hybrid DFT (HSE06) run on hexagonal barium titanium oxide, O self-interstitial (O_i) (remark: further charges may be stable; The perfect crystal gains by a distortion that a defect or a carrier set off in another calculation, so it is probably unstable at 0 K, and these numbers are for the undistorted form) finished: ε(2-/0) − Ev = 2.27 eV, Ec − ε(2-/0) = 1.04 eV
DFT (r2SCAN) run on O7Pd3Zn (space group R-3) finished: G = 45 GPa, modulus of elasticity in tension = 119 GPa
r2SCAN+rVV10 run on Ba2Sb2Sr (space group P21/c), (100) face, outermost layer Sr, subsurface Sb, from the bulk band edges finished: surface electron affinity = 2.16 eV
r2SCAN+rVV10 run on C18H17NO (space group P-1) finished: C11 = 20.2 GPa, C12 = 10.7 GPa, C13 = 5.3 GPa, C22 = 32.0 GPa, C23 = 9.7 GPa, C33 = 19.9 GPa
DFT (r2SCAN) run on Au4MgPd (space group C2/m) (remark: metallic, and in good metals electrons carry most of the heat) finished: ratio of bulk modulus to shear modulus = 4.28, compressional wave velocity = 3.50 km/s, transverse acoustic velocity = 1.48 km/s, average acoustic velocity = 1.67 km/s, Debye temperature (ΘD) = 194 K, minimum lattice thermal conductivity = 0.55 W/(m·K)
DFT (r2SCAN) run on perovskite CaNbO3, wavelength: 633, thickness: 10 finished: colour coordinate a* = 53, colour coordinate b* = 27, CIELAB chroma = 59, integrated solar absorptance A_sol of an optically flat surface = 48 %, daylight transmittance at a film thickness of 10 nm = 96 %, photon-energy span of the hyperbolic band = 0.00 eV
DFT (r2SCAN) run on CuPd5Pt6 (space group Immm) finished: CIELAB lightness = 89, a* = 0.00, CIELAB yellow-blue coordinate b* = 4, C* (CIELAB color) = 4
r2SCAN+rVV10 run on Pnma ZrPtGe(001) covered by P63/mmc Mg(10-10), fit 2 finished: interface separation energy = 2.79 J/m^2, minimum interfacial distance = 2.51 Å, contact potential difference (CPD) = -1.09 eV
DFT (r2SCAN) run on MoBe (space group Pm-3m) finished: cell volume per atom = 11.9 Å3/atom
r2SCAN+rVV10 with HSE06 band edges run on P-3m1 Er2O2Se(0001) on P-3m1 Nd2O3(0001) (remark: 4f levels left out) finished: barrier height for holes going from Er2O2Se to Nd2O3 = 2.37 eV, barrier height for electrons going from Nd2O3 to Er2O2Se = 0.0764 eV
HISS run on Cr7Ge (space group Pm-3), +2% (111) biaxial strain, out-of-plane dimension fixed finished: density of states N(E) averaged over approximately EF ± 0.2 eV = 0.494 states/eV per atom, strain-induced change in total energy = 15.24 meV atom⁻¹, average in-plane stress (tensile positive) = 10.23 GPa
r2SCAN+D3(BJ) run on Hf2S4Se6Sn3 (space group P3m1) finished: directionally averaged hole effective mass (harmonic mean) = 0.296 m₀
DFT (r2SCAN) run on Ga4Mg5Pd (space group P4/mmm) finished: C11 = 72.9 GPa, C12 = 53.4 GPa, C13 = 57.5 GPa, C33 = 62.3 GPa, C44 = 31.6 GPa, C66 = 35.6 GPa
DFT (r2SCAN) run on Cu2MgO4 (space group I41/a) finished: m* of holes parallel to the (001) plane = 5.6 m₀, hole effective mass along c = 4.3 m₀
DFT (r2SCAN) run on Ni7Pt4 (space group P-1) finished: K0 = 213 GPa
r2SCAN+rVV10 run on C10H10N2O (space group P-1) finished: distance to the convex hull = 200 meV atom⁻¹, E_coh per atom = 5.00 eV atom⁻¹, ρ_calc = 1.47 g/cm3
DFT-PBEsol run on Ca3Zn (space group Pm-3m) (remark: doubtful) finished: average Fermi velocity = 2.484 10⁵ m/s
DFT-PBEsol run on TaRh (space group P21/m) finished: K0 = 250 GPa
DFT (r2SCAN) run on CuLaSTe (space group P21/c), at 300 kelvin finished: percentage ratio of third-order to harmonic forces under classical thermal sampling = 20, % of heat-carrying phonon scattering from 4ph processes = 9, coherence contribution to lattice thermal conductivity in percent = 8
r2SCAN+U run on SrLaMn2O6 (space group Imm2) finished: average Bader volume of Sr = 14.9 Å^3, average Bader volume of La = 17.3 Å^3, average Bader volume of Mn = 6.9 Å^3, average Bader volume of O = 11.5 Å^3
SevenNet-l3i5 (machine-learned potential) run on BaAg2Si2 (space group I4/mmm) finished: lowest ω_opt(Γ) (< 0 if imaginary) = 52.44 cm⁻¹
r2SCAN shifted to the HSE06 gap run on LiAsF6·H2O (space group Imma) finished: threshold energy for direct absorption of 1 per micrometer = 7.28 eV, calculated absorption edge offset above Eg = 0.18 eV, threshold energy for direct absorption of 10 per micrometer = 7.83 eV, direct contribution to the absorption coefficient at 589 nm = 0.00 per μm, theoretical maximum power conversion efficiency of a 0.5 μm thick solar cell from direct absorption = 0.0 %
DFT (r2SCAN) run on CaGaGe2Rh (space group I-4m2) finished: calcium 3d density of states at the Fermi energy per eV per calcium atom = 0.25, rhodium 4d density of states at the Fermi energy per eV per rhodium atom = 0.58, gallium 4s density of states at the Fermi energy per eV per gallium atom = 0.022, gallium 4p density of states at the Fermi energy per eV per gallium atom = 0.097, germanium 4s density of states at the Fermi energy per eV per germanium atom = 0.023, germanium 4p density of states at the Fermi energy per eV per germanium atom = 0.24
DFT-PBEsol run on YCuIn3 (space group I4mm) finished: ΔHf = -0.29 eV atom⁻¹
hybrid DFT (HSE06) run on CaF6Sn (space group R-3) finished: calculated min. direct gap = 8.15 eV, calculated energy gap including spin-orbit interaction = 8.14 eV, calculated minimum direct band gap with spin-orbit coupling = 8.14 eV
DFT (r2SCAN) run on EuIn4Ir (space group Cmcm) finished: C11 = 119 GPa, C12 = 36.9 GPa, C13 = 63.8 GPa, C22 = 118 GPa, C23 = 46.2 GPa, C33 = 88.8 GPa
DFT (r2SCAN) run on BeS1−xSex (x = 0.508) (space group F-43m), substitutionally disordered alloy finished: cell volume per atom = 15.8 Å3/atom
DFT (r2SCAN) run on HoPt (space group Cmcm), (110) face finished: surface energy γ = 1.44 J/m^2
DFT (r2SCAN) run on AgCuVO4 (space group I-4) finished: distance to the convex hull = 59 meV atom⁻¹, E_coh per atom = 4.74 eV atom⁻¹, ρ_calc = 4.94 g/cm3
r2SCAN+rVV10 run on Fm-3m ThP(100) on Fm-3m HfN(100) finished: interface separation energy = 1.38 J/m^2, minimum interfacial distance = 2.68 Å, contact potential difference (CPD) = 0.72 eV
r2SCAN-L run on AgSb5Sn4 (space group I4/mmm) finished: density of states N(E) averaged over approximately EF ± 0.4 eV = 0.508 states/eV per atom
HSEsol run on rock-salt PbTe (space group Fm-3m) (remark: without LO-TO splitting) finished: highest-frequency Γ mode without LO–TO splitting = 28 cm⁻¹ [experimental value: highest zone-centre phonon = 31.46 cm⁻¹ (rocksalt, 296 K, inelastic neutron scattering)]